With DFT (r2SCAN), we obtain for ZrNbAu (space group P4/nmm) a calculated energy gap of 0.00 eV. With DFT (r2SCAN), we obtain for tetragonal Mg2TiSn (space group P4/mmm, tetragonal) an incompressibility of 67 GPa. With DFT (r2SCAN), we obtain for tetragonal YZrAs (space group I4/mmm, tetragonal) a n(Y 4d) per atom summed over filled states of 2.2, a DOS-weighted average of E − EF over occupied Y 4d states of -2.15 eV, a n(Zr 4d) per atom summed over filled states of 3.2, a DOS-weighted average of E − EF over occupied Zr 4d states of -1.72 eV, a n(As 4s) per atom summed over filled states of 1.5 and a DOS-weighted average of E − EF over occupied As 4s states of -11.52 eV. With a dielectric-dependent hybrid with spin–orbit coupling, we obtain for K0.5Ag0.5NbO3/K0.5Na0.5Nb0.25Sb0.75O3 on NaNbO3(001) a hole barrier from K0.5Ag0.5NbO3 into K0.5Na0.5Nb0.25Sb0.75O3 of 1.129 eV, a calculated bandgap of K0.5Ag0.5NbO3 of 2.497 eV and a calculated bandgap of K0.5Na0.5Nb0.25Sb0.75O3 of 4.098 eV. With r2SCAN+rVV10, we obtain for NiAlGe (space group F-43m) (partner: Ru(0001), face: (1 0 0)) a work of adhesion to Ru(0001) (r2SCAN+rVV10) of 4.19 J m⁻² and a ratio of work of adhesion to work of cohesion for the interface with Ru(0001) (DFT, r2SCAN+rVV10) of 0.649. With r2SCAN+rVV10, we obtain for monoclinic KVOBr4 (space group C2, monoclinic) an effective hole mass along a direction tilted 2° from the c axis of 1.1 mₑ, a hole eff. mass (2° from bc-plane normal) of 7.0 mₑ and a b-axis hole effective mass of 31 mₑ. Calculations on rhombohedral La4Ir2Te (space group R-3m, rhombohedral) with r2SCAN+rVV10 yield an E_exf per unit area of 48.6 meV Å⁻², an energy cost per atom of exfoliating a layer of 109 meV per atom, an exfoliation energy relative to a lower-energy bulk stacking of 50.4 meV Å⁻², a monolayer DOS at EF of 0.48 per eV per atom and a single-layer work function Φ of 2.59 eV. With DFT (r2SCAN), we obtain for MgTa2O6 (space group Pmn21) a Fröhlich coupling constant α for electrons of 2.37, a stabilisation energy of the electron polaron of 200 meV and an effective longitudinal optical phonon frequency of 82 meV. With DFT (r2SCAN), we obtain for La6YAl2 (space group C2/m) an incompressibility of 32 GPa. With r2SCAN+U, we obtain for FeTi4(PO4)6 (space group C2) an average net Bader charge per Fe atom of 1.58 e, an average net Bader charge per Ti atom of 2.51 e, an average net Bader charge per P atom of 3.91 e and an average net Bader charge per O atom of -1.46 e. Calculations on P_O (site 3 of 3) in triclinic K2LiBO3 (space group P1, triclinic) (1 of 18 replaced) with WC yield a cell spin magnetic moment of 1 Bohr magnetons and a maximum local spin moment of 0.679 Bohr magnetons. Calculations on tetragonal La3Cu4P4F2 (space group I4/mmm, tetragonal) with DFT (r2SCAN) yield an enthalpy of formation of -1.68 eV per atom. With DFT (PBEsol), we obtain for orthorhombic Zr3TaNi2 (space group Fmm2, orthorhombic) an incompressibility of 152 GPa. With DFT (r2SCAN), we obtain for tetragonal Fr2MnI2Cl4 (space group I4/mmm, tetragonal) a maximum local spin moment of 3.222 Bohr magnetons. Calculations on CuInTe2 (space group I-42d) with r2SCAN+rVV10 yield a magnetic moment per atom of 0.00 μ_B/atom. Calculations on monoclinic ordered Sn0.5Ge0.25Si0.25O2 (space group C2/m, monoclinic) with HSE12s yield a calculated energy gap of 3.87 eV. With DFT (r2SCAN), we obtain for the (111) surface plane of cubic CuSbF6 (space group Fm-3m, cubic) (a half-occupied layer of Cu termination above 3 F) a Cu surface-atom displacement along the outward normal, referenced to the slab center of -1.16 Å. Calculations on rhombohedral Rb3Np3ZrS8 (space group R-3m, rhombohedral) with r2SCAN+rVV10 shifted to the HSE06 gap yield an ordinary refractive index at 589 nm of 2.85 and a nc(589 nm) of 2.22. With r2SCAN with spin–orbit coupling, we obtain for CaBiO3 (space group C2/c) a valence-band spin splitting Δv of 0.00 meV, a valence-band spin-splitting strength αv of 0.00 eV Å, a spin splitting ΔCB of 0.00 meV and a conduction-band spin-splitting constant α of 0.00 eV Å. Calculations on Sr4V4O11 (space group C2) with r2SCAN+U+rVV10 yield a maximum magnetic moment on an individual atom of 1.41 Bohr magnetons, a saturation magnetization of 0.00 T and an E(lowest non-FM order) − E(FM) of -17 meV per magnetic atom. Calculations on LiNbO3-type FeScO3 with r2SCAN+U yield a Pugh's ratio B/G of 2.28, a longitudinal sound velocity vL of 8.25 km/s, a S-wave velocity VS of 4.34 km/s, an average sound velocity of 4.85 km/s, a ΘD of 652 K and a minimum lattice thermal conductivity κ_min of 1.9 W m-1 K-1. With DFT (r2SCAN), we obtain for monoclinic Y2Mo2Si2C (space group C2/m, monoclinic) a G-modulus of 77.6 GPa, an E-modulus of 198 GPa, a Poisson's ratio σ of 0.27, a calculated density of 5.91 g/cm³, a bulk modulus of 144 GPa and a universal elastic anisotropy index of 0.66. With r2SCAN+rVV10, we obtain for triclinic C10H8I3N2Sb (space group P-1, triclinic) an electron effective mass m* of 2.30 mₑ. With r2SCAN+rVV10, we obtain for Fm-3m AcH2(111) on P-3m1 CaZn2As2(0001) (remark: this method failed a lab check: work of separation) a work per unit area to separate the interface into two free surfaces of 1.67 J m⁻². With DFT (r2SCAN), we obtain for matlockite-type SrClF (space group P4/nmm) a static relative permittivity of 8.1. In experiments on it, the static permittivity is 7 (along c). Calculations on S substituting for Se (site 5 of 7) in W3MoSe7Te (space group Pm) (1 in 28) with GFN1-xTB (tight binding) (remark: doubtful: it relaxed to a cell whose proportions differ from the given one's by over 8%) yield a calculated largest eigenvalue gap in the neighborhood of the Fermi level of 0.974 eV and a calculated ε(lowest unoccupied) − ε(highest occupied) of 0.974 eV. Calculations on the (110) surface plane of half-Heusler TiNiSb with DFT (r2SCAN) yield a specific surface energy of 1.13 J m⁻². Calculations on monoclinic KAcSiS4 (space group P21/m, monoclinic) with r2SCAN+rVV10 yield an electric field gradient Vzz at Si of -1.32 ×10²¹ V/m² and a Si quadrupolar asymmetry parameter ηQ of 0.96. With DFT (r2SCAN), we obtain for Y6Mg23Se (space group Fm-3m) (remark: metallic, and in good metals electrons carry most of the heat) a Pugh's ratio B/G of 1.87, a longitudinal sound velocity vL of 5.39 km/s, a S-wave velocity VS of 3.01 km/s, an average sound velocity of 3.35 km/s, a ΘD of 345 K and a minimum lattice thermal conductivity κ_min of 0.76 W m-1 K-1. Calculations on the (112) surface of tetragonal SiS2 (space group I-42d) (ending in half a plane of S over S and Si and, on the other side, ending in half a plane of S over Si) with DFT (r2SCAN) yield a mean E_surf of 0.65 J m⁻², an ESS − EV (filled surface states) of 0.98 eV, a lowest empty surface level below the bottom of the conduction band of 0.54 eV and a mean tensile surface stress averaged over in-plane directions of 0.5 N/m. Calculations on AlAsO4 (space group P3121) with DFT (r2SCAN) (remark: signs depend on the cell's orientation) yield a Pockels tensor component r11 (electronic part) of -0.50 pm/V and a Pockels tensor component r41 (electronic part) of 0.00 pm/V. With DFT (r2SCAN), we obtain for tetragonal IrPd4In5 (space group P4/mmm, tetragonal) a reflectance at a wavelength of 450 nm of 43 %, a reflectance at a wavelength of 550 nm of 43 %, a reflectance at a wavelength of 633 nm of 49 % and a reflectance at a wavelength of 650 nm of 51 %.